As measured, C28H30O2S2 (P-1) has a volume of 9.95 Å³/atom (293 K, diffraction). HSE06+D3 predicts that triclinic C28H30O2S2 (P-1, no. 2) has a V/N of 9.5 Å^3/atom. r²SCAN+rVV10 gives orthorhombic CsNdZnSe3 (Cmcm, no. 63) (remark: 4f levels left out) an E_above_hull of 0.0 meV atom⁻¹ and a density of 5.15 g/cm³. r²SCAN+rVV10 gives rhombohedral ordered HgTe0.5S0.5 (R3m, no. 160) a density of 7.75 g/cm³. r2SCAN predicts that monoclinic CuCdGaS3 (Cm, no. 8) has a frequency of the most intense IR-active phonon of 241 1/cm, an intensity of the strongest infrared line of 431 km/mol, a summed IR intensity ΣI_IR of 1537 km/mol and a highest polar LO phonon frequency of 389 1/cm. r2SCAN gives Cs2Pa3OsO12 (R-3m) a mean net atomic charge of Cs from Bader analysis of 0.92 e, a mean net atomic charge of Pa from Bader analysis of 3.00 e, a mean net atomic charge of Os from Bader analysis of 2.86 e and a mean net atomic charge of O from Bader analysis of -1.14 e. r²SCAN+U gives monoclinic Na2CrF4 (P2_1/c, no. 14) a mean on-site force constant Φ_ii of Na of 55 N/m, a mean on-site force constant Φ_ii of Cr of 259 N/m and a mean on-site force constant Φ_ii of F of 93 N/m. HSE06 with spin–orbit coupling gives Al0.5625Ga0.4375As0.4375Sb0.5625/GaAs1−xSbx (x = 0.75) (substrate: GaAs0.25Sb0.75(001)) a band offset CBM(GaAs0.25Sb0.75) − CBM(Al0.5625Ga0.4375As0.4375Sb0.5625) of -0.407 eV, a band offset VBM(Al0.5625Ga0.4375As0.4375Sb0.5625) − VBM(GaAs0.25Sb0.75) of -0.327 eV, a theoretical band gap E_g of Al0.5625Ga0.4375As0.4375Sb0.5625 of 1.305 eV and a theoretical band gap E_g of GaAs0.25Sb0.75 of 0.570 eV. r2SCAN predicts that orthorhombic PdRuO4 (Cmmm, no. 65) has a critical temperature for antiferromagnetic order of 252 K, a T_MFA of 429 K, a magnon bandwidth of 146 meV, a maximum spin-wave velocity of 61 km s⁻¹ and a slowest spin-wave velocity v_sw of 21 km s⁻¹. r2SCAN gives tetragonal Hf4AlSn (I422, no. 97) a n(Hf 5d) per atom summed over filled states of 3.0, a barycentre of the filled part of the Hf 5d band referenced to the Fermi energy of -1.29 eV, a n(Al 3p) per atom summed over filled states of 2.5, a barycentre of the filled part of the Al 3p band referenced to the Fermi energy of -2.45 eV, a n(Sn 5s) per atom summed over filled states of 1.2 and a barycentre of the filled part of the Sn 5s band referenced to the Fermi energy of -8.28 eV. Experiment gives Sr2NiTeO6 (C2/m) a band gap of 3.71 eV (powder, 298 K, diffuse reflectance). r2SCAN gives tetragonal Sr2NiTeO6 (I4/m, no. 87) (remark: not the ground state) a theoretical max. energy gap near E_F of 1.753 eV and a theoretical HOMO-LUMO energy gap ΔE_HL of 1.753 eV. r2SCAN gives the 193Ir Mössbauer spectrum of La2NiIr4P3 (P-4m2) a mean IS (vs. metallic Ir) of -0.08 mm/s. PBEsol gives tetragonal Ba2UCrO6 (P4/mmm, no. 123) (P4/mmm order with 67% unlike pairs) a magnetic moment of 0.40 μB/atom. r2SCAN predicts that HfTi3C2As2 (P3m1) has an optical dielectric constant (real part, 633 nm) of 6.5 and an imaginary relative permittivity (2nk) at 633 nm of 17. r2SCAN gives hexagonal Ta5Ga4 (P6_3/mcm, no. 193) a reflectance at 450 nm of 48 %, a reflectance at 550 nm of 52 %, a reflectance at 633 nm of 56 % and a reflectance at 650 nm of 57 %. r²SCAN+rVV10 predicts that cubic Cs2Po (Fm-3m, no. 225) has an effective mass of electrons of 0.31 m0. r²SCAN+rVV10 gives CaFe2O4-type BaDy2S4 (at 300 K) a lattice thermal conductivity along the a axis within a single 100 nm grain of 1.6 W/mK, a κ_L along b in a single 100 nm grain of 3.6 W/mK and a lattice thermal conductivity along the c axis within a single 100 nm grain of 1.7 W/mK.